Computed values

Within DFT-PBE, MoB2 (molybdenum diboride) in P6_3/mmc, No. 194 is found to have a volume per atom of 9.6 Å3/atom. Measurements on MoB2 (P6/mmm) find a volume of 8.36 Å³/atom (diffraction).
Within DFT-HSE06, La3AuO4 in P4/mmm, No. 123 is found to have a volume per atom of 20.2 Å3/atom.
Within MACE-MPA-0 (machine-learned potential), BaGaSnH in P3m1, No. 156 is found to have a volume per atom of 24.3 Å3/atom.
Within r2SCAN+D4, NSO3F3 in R3, No. 146 is found to have a volume per atom of 14.0 Å3/atom.
Within DFT-PBE, TbGa in Cmcm, No. 63 is found to have a volume per atom of 24.4 Å3/atom. In experiments on it, the volume is 24.13 Å³/atom (diffraction).
Within PET-MAD-S 1.6 (machine-learned potential), Ni2TlS2 in I4/mmm, No. 139 is found to have a volume per atom of 18.2 Å3/atom. In the lab, Ni2TlS2 (I4/mmm) shows a volume of 18.36 Å³/atom (diffraction).
Within DFT-r2SCAN, CaMnPtGe2 in P4/nmm, No. 129 is found to have a volume per atom of 19.1 Å3/atom.
Na2Pt(BO3)2 in R-3, No. 148 was studied in DFT-r2SCAN, where its volume per atom equals 10.2 Å3/atom.